{"compound": "SmMg2H7", "space_group": "P41212", "method": "HSE06+D3", "remark": "4f levels left out", "calculated least direct gap [eV]": 3.58}
{"compound": "YLuGe2", "space_group": "#51", "system": "superlattice with 1/1 periodicity", "method": "WC", "density of states within about 0.4 eV of the Fermi level [states/eV per atom]": 0.489}
{"compound": "Mn2CoIn", "space_group": "F-43m", "system": "-0.5% biaxial strain in the (111) plane", "method": "CHGNet 0.3.0 (machine-learned potential)", "remark": "not the ground state", "lowest optical phonon at the zone centre (negative if imaginary) [cm⁻¹]": 123.7}
{"compound": "Sr2GeO4", "space_group": "#70", "system": "point defect N(O)", "method": "r2SCAN with HSE06 band edges", "unpaired electrons (charge +1)": 2, "unpaired electrons (charge 0)": 1, "unpaired electrons (charge -1)": 0.00}
{"compound": "BaSiO3", "space_group": "#166", "method": "rigid-ion Morse (force field)", "bulk modulus [GPa]": 140}
{"compound": "alpha-LiAlH4", "system": "CB electrons", "method": "r2SCAN + SOC", "Seebeck coefficient at 300 K (doping 1e+18 per cm³) [μV/K]": -533, "Seebeck coefficient at 300 K (doping 1e+19 per cm³) [μV/K]": -337, "Seebeck coefficient at 300 K (doping 1e+20 per cm³) [μV/K]": -167, "Seebeck coefficient at 300 K (doping 1e+21 per cm³) [μV/K]": -63}
{"compound": "Ca2CuNSe", "space_group": "#123", "method": "DFT-r2SCAN", "volume [Å³/atom]": 18.3}
{"compound": "MnFe2O4", "space_group": "Cmcm", "method": "r2SCAN+U", "calculated band gap [eV]": 1.26, "experiment": "MnFe2O4 (Fd-3m): optical gap = 1.5 eV (nanostructure, 6 nm, diffuse reflectance)"}
{"compound": "Sn3Ge2SiN8", "space_group": "#8", "system": "neutral point defect V(N) (site 6 of 6), 28-atom host supercell", "method": "DFT-r2SCAN", "mean outward shift of the defect site's first shell of neighbours [Å]": -0.030, "largest shift of a host atom [Å]": 0.175}
{"compound": "MgMnTe2", "space_group": "P-4m2", "method": "Boltzmann equation in r2SCAN", "remark": "without scattering by spins", "ratio of the best direction's lattice thermal conductivity to the worst's at 300 K by the Boltzmann equation in r2SCAN": 1.08, "lattice thermal conductivity in its worst direction at 300 K by the Boltzmann equation in r2SCAN [W/(m K)]": 12.20, "mean lattice thermal conductivity in r2SCAN at 300 K [W/(m K)]": 12.5}
{"compound": "Na2SO3", "space_group": "#147", "method": "PET-OMATPES (a learned potential that was trained on r2SCAN), at its own relaxed structure and not DFT's", "formation energy [eV/atom]": -1.82, "experiment": "formation enthalpy = -1090 kJ/mol (trigonal, 298 K)"}
{"compound": "K4Au2BiAs", "space_group": "#38", "method": "r2SCAN+rVV10 shifted to the HSE06 gap", "refractive index at long wavelengths": 2.78, "electronic permittivity": 7.71, "refractive index at 589 nm": 3.66, "birefringence at long wavelengths": 0.620, "birefringence at 589 nm": 1.341, "onset of direct absorption at 1 per μm [eV]": 1.91}
{"compound": "CsBaCrF6", "space_group": "#74", "method": "r2SCAN+U", "electron density of states mass [m_e]": 2.4, "effective density of conduction states at 300 K [per cm³]": 9.4e+19, "distance to the next conduction band of its spin [eV]": 1.22, "distance to the conduction bottom of the other spin [eV]": 1.36, "hole density of states mass [m_e]": 23, "effective density of valence states at 300 K [per cm³]": 2.7e+21}
{"compound": "Zn2Ge2As3P", "space_group": "#5", "method": "DFT-r2SCAN", "bulk over shear modulus": 1.57, "longitudinal sound speed [km/s]": 5.17, "transverse sound speed [km/s]": 3.04, "mean sound speed [km/s]": 3.36, "Debye temperature [K]": 358, "minimum lattice thermal conductivity [W/(m K)]": 0.80}
{"compound": "La3Mo4O16F", "space_group": "#2", "system": "point defect V(F), defect formation energy minimized over growth conditions", "method": "r2SCAN with HSE06 band edges", "formation energy with Fermi level at valence band top (charge +1) [eV]": -2.56, "formation energy with Fermi level at valence band top (charge 0) [eV]": 1.64}
{"compound": "CoNi8Ir2", "space_group": "#12", "method": "DFT-r2SCAN", "plasma frequency [eV]": 4.10, "rms Fermi velocity [×10⁵ m/s]": 2.70, "resistivity times mean free path [×10⁻¹⁶ Ω m²]": 9.76, "lowest plasma frequency [eV]": 3.60, "highest plasma frequency [eV]": 4.39, "resistivity times mean free path along best axis [×10⁻¹⁶ Ω m²]": 8.00}
{"compound": "Y3C", "space_group": "#166", "method": "DFT-r2SCAN", "volume [Å³/atom]": 26.1}
{"compound": "Mg6GaO8", "space_group": "#225", "method": "DFT-r2SCAN", "share of the positive part of the expansion at 300 K that modes with a negative Grüneisen parameter cancel, by r2SCAN [%]": 0.00, "mean linear thermal expansion at 300 K in the full quasi-harmonic approximation by r2SCAN [10⁻⁶/K]": 12.2}
{"compound": "CsRbHfWB2O9", "space_group": "#4", "method": "DFT-r2SCAN", "shear modulus [GPa]": 19, "Young's modulus [GPa]": 46}
{"compound": "LiGaO2(010) (β-NaFeO2 structure) with a Ni(111) overlayer", "method": "r2SCAN+rVV10", "spacing [Å]": 1.78}
{"compound": "Rb2PtBr2F4", "space_group": "#139", "method": "DFT-HSE06", "calculated band gap [eV]": 2.75}
{"compound": "ordered Hg0.25Cd0.75Se", "space_group": "#31", "system": "point defect Se(Hg)", "method": "r2SCAN+rVV10 with HSE06 band edges", "zero phonon line (electron capture at charge +1) [eV]": 0.83, "relaxation energy (electron capture at charge +1) [eV]": 0.61, "mean phonon energy (electron capture at charge +1) [meV]": 16, "lower bound on the Huang Rhys factor (electron capture at charge +1)": 37.9, "classical barrier to nonradiative capture (electron capture at charge +1) [eV]": 0.02}
{"compound": "AuO", "space_group": "#12", "method": "r2SCAN + SOC", "valence spin splitting [meV]": 0.00, "valence spin splitting coefficient α [eV Å]": 0.00, "conduction spin splitting [meV]": 0.00, "conduction spin splitting coefficient α [eV Å]": 0.00}
{"compound": "CaO2", "space_group": "#71", "method": "DFT-r2SCAN", "nearest neighbours (O–O) [Å]": 1.49, "nearest neighbours (Ca–O) [Å]": 2.40}